Calculated properties

| Compound | Space group | Case | expt. | Functional | Remark | Result |
|---|---|---|---|---|---|---|
| Cu2SiS3 | #36 | - | Cu2SiS3 (Cc): band gap 2.56 eV (powder) | CAM-B3LYP | - | theoretical widest gap in the density of states around E_F 5.582 eV; theoretical E_LUMO − E_HOMO 5.582 eV |
| TiRhPdZn | I-4m2 | - | - | r²SCAN | - | CIELAB lightness L* 77; color coordinate a* 1; b* (CIELAB color) 0.00; colour coordinate C* (CIELAB) 1 |
| V3Mn3Ag2O12 | #15 | - | - | r2SCAN+U | - | rate of change of the band gap with pressure -9.4 meV/GPa; theoretical band gap volume deformation potential 0.94 eV; theoretical slope of the minimum direct gap vs. ln(V/V_0) 0.77 eV; logarithmic volume derivative of the magnetic moment -0.02; hydrostatic bulk modulus 100 GPa |
| NaK2H3F6 | #12 | - | - | HSE06+BSE | - | electron–hole binding energy of the lowest direct excitonic state 2.353 eV; E_opt (first bright exciton) 6.846 eV; refractive index at 589 nm including excitonic effects 1.364 |
| TlCdZrF7 | Cmcm | - | - | r²SCAN | - | mass density 5.58 g/cc |
| Cu9Mg2Ca | #166 | - | - | r²SCAN | - | ⟨q_Bader⟩(Ca) 1.38 e; ⟨q_Bader⟩(Mg) 1.55 e; ⟨q_Bader⟩(Cu) -0.50 e |
| Fr4CuSb2Cl12 | C2/m | - | - | r2SCAN+rVV10 | - | spin polarisation of the current -7 % |
| HfFe4Pd | F-43m | - | - | r²SCAN | - | density of states at the Fermi energy including spin-orbit interaction 0.85 per eV per atom |
| αII-vanadium oxyphosphate | - | vanadium self-interstitial, at the allowed chemical potentials that minimize its formation energy | - | r2SCAN+rVV10 with HSE06 band edges | further charges may be stable | formation energy (charge +5, Fermi level at VBM) -5.76 eV; formation energy (charge +4, Fermi level at VBM) -5.35 eV; formation energy (charge +3, Fermi level at VBM) -3.95 eV; formation energy (charge +2, Fermi level at VBM) -2.45 eV |
| GaZn2Sc3 | #164 | - | - | GGA-PBEsol | - | softest optical mode frequency at q = 0 (negative if unstable) 100.7 1/cm |
| C11H24Cl6Al2Te2 | #2 | - | - | r2SCAN+rVV10 | doubtful | electron band mass 4.58 mₑ |
| Al4PdSr2Si3 | #115 | - | - | r²SCAN | - | principal component of the electric field gradient at the strontium site 2.27 ×10²¹ V/m²; strontium electric field gradient (EFG) asymmetry parameter 0.89; modulus of the strontium nuclear quadrupole coupling e²Qq/h 16.8 MHz; highest nuclear quadrupole resonance frequency of strontium 2.61 MHz; principal component of the electric field gradient at the palladium site -7.74 ×10²¹ V/m²; palladium electric field gradient (EFG) asymmetry parameter 0.00 |
| zircon-type ScVO4 | I41/amd | interstitial Sc | - | HSE | further charges may be stable | 0–0 transition energy for hole capture starting from charge state +2 2.44 eV; Franck–Condon shift for hole capture at charge +2 1.30 eV; ⟨ħω⟩ (h⁺ capture, initial q = +2) 80 meV; HR factor S, lower limit (h⁺ capture, charge state +2) 16.3; crossing-point barrier for nonradiative multiphonon hole capture by the center in charge state +2 0.25 eV; PL peak position for radiative hole capture by the +2 charge state 1.14 eV |
| TiK2Br4F2 | #12 | - | - | r2SCAN+rVV10 shifted to the HSE06 gap | - | long-wavelength refractive index 1.91; high-frequency dielectric constant 3.64; n(589 nm) 2.02; zero-frequency electronic birefringence Δn(0) 0.269; Δn(589 nm) 0.397; absorption threshold for vertical transitions at α = 1 μm⁻¹ 2.86 eV |
| Bi4Mg5Sr | #164 | - | - | r2SCAN+rVV10 shifted to the HSE06 gap | - | theoretical onset–gap separation (E_onset − E_gap) 0.32 eV; absorption threshold for vertical transitions at α = 10 μm⁻¹ 1.81 eV; absorption coefficient at 589 nm from direct transitions 16 per μm; ideal solar cell efficiency η (thickness L = 0.5 μm, direct absorption) 14.8 % |
| cubic perovskite barium iridate | - | - | BaIrO3 (9-layer polytype, C2/m): saturation moment per atom 0.006 μB (5 K, magnetisation) | rVV10 | - | total magnetic moment per atom 0.00 Bohr magnetons per atom |
| CuTmO2 | #166 | - | - | HSE | 4f levels left out | theoretical energy gap 3.96 eV |
| aluminum monoxycarbide | #33 | - | - | r²SCAN | - | phonon free energy at 50 K 89 meV atom⁻¹; phonon free energy at 100 K 88 meV atom⁻¹; phonon free energy at 200 K 84 meV atom⁻¹; phonon free energy at 298 K 74 meV atom⁻¹; phonon free energy at 600 K 13 meV atom⁻¹; phonon free energy at 1000 K -122 meV atom⁻¹ |
| Rb3TeF7 | #127 | - | - | r²SCAN | - | minimum Te–F interatomic distance 2.07 Å; minimum Rb–F interatomic distance 2.75 Å |
| Hf2SrBa2O7 | #139 | - | - | r²SCAN | - | G 74.6 GPa; tensile modulus 189 GPa; Poisson's ratio 0.27; mass density 7.41 g/cc; hydrostatic bulk modulus 135 GPa; universal anisotropy factor A_U 0.39 |
| potassium dodecahydrododecaborate | #202 | valence-band holes | - | HSE06+SOC | The holes are so heavy that they may hop rather than move in bands, which the calculation assumes | maximum PF/τ at 300 K 15 ×10¹⁰ W/(m K² s); maximum PF/τ at 600 K 19 ×10¹⁰ W/(m K² s); maximum PF/τ at 900 K 22 ×10¹⁰ W/(m K² s) |
| 3R-Lu2CCl2 | - | - | - | HSE06+D3 | - | theoretical energy gap 1.76 eV |
| Pd4ScLa2Si3 | #115 | - | - | r²SCAN | - | interband contribution to ε_2 at 3 eV 8.3; interband contribution to ε_2 at 5 eV 8.4 |
| orthorhombic Ru4Si3(001) on an α-GaGeTe(0001) substrate | - | - | - | r2SCAN+rVV10 | - | shortest interfacial contact distance 2.72 Å; interface dipole 0.475 eV |
| Ga5P2As2Sb | I-4m2 | on the lattice of In5P2As2Sb | - | SOGGA | - | theoretical energy gap 0.00 eV |
| Nb0.6Ti0.19Hf0.13Zr0.08O2.3 glass | - | - | - | r2SCAN+rVV10 | a learned potential made the glass | specific heat capacity in the harmonic approximation at 500 K 0.547 J/(g K); specific heat capacity in the harmonic approximation at 600 K 0.567 J/(g K) |
| UBaK2Se4 | #10 | - | - | r2SCAN+rVV10 | - | formation enthalpy -1.77 eV/atom |
| C19H15F3N2 | #2 | - | - | r2SCAN+rVV10 shifted to the HSE06 gap | - | long-wavelength refractive index 1.78; high-frequency dielectric constant 3.16; n(589 nm) 1.84; zero-frequency electronic birefringence Δn(0) 0.162; Δn(589 nm) 0.202; constringence 14 |
| ScWC2 | R-3m | - | - | r²SCAN | - | electronic density of states at the Fermi level N(E_F) 0.40 per eV per atom |
| Zn2AuCaSi | #107 | - | - | r²SCAN | - | density of states at the Fermi energy including spin-orbit interaction 0.28 per eV per atom |
| Ta3InO9 | #62 | - | - | r²SCAN | - | principal component of the electric field gradient at the indium site 6.86 ×10²¹ V/m²; indium electric field gradient (EFG) asymmetry parameter 0.44; modulus of the indium nuclear quadrupole coupling e²Qq/h 128 MHz; highest nuclear quadrupole resonance frequency of indium 21.0 MHz |
| AlBNP | #156 | -1% [1-100] uniaxial strain | - | GGA-PBEsol | - | softest optical mode frequency at q = 0 (negative if unstable) 177.5 1/cm; isotropic average of the lattice thermal conductivity tensor at 300 K 201.4 W/mK; κ_ph(300 K) perpendicular to the c axis 239.9 W/mK; lattice thermal conductivity κ_L along c at 300 K 124.4 W/mK; lattice thermal conductivity (κ_xx + κ_yy + κ_zz)/3 at 300 K with one isotope per element 205.9 W/mK |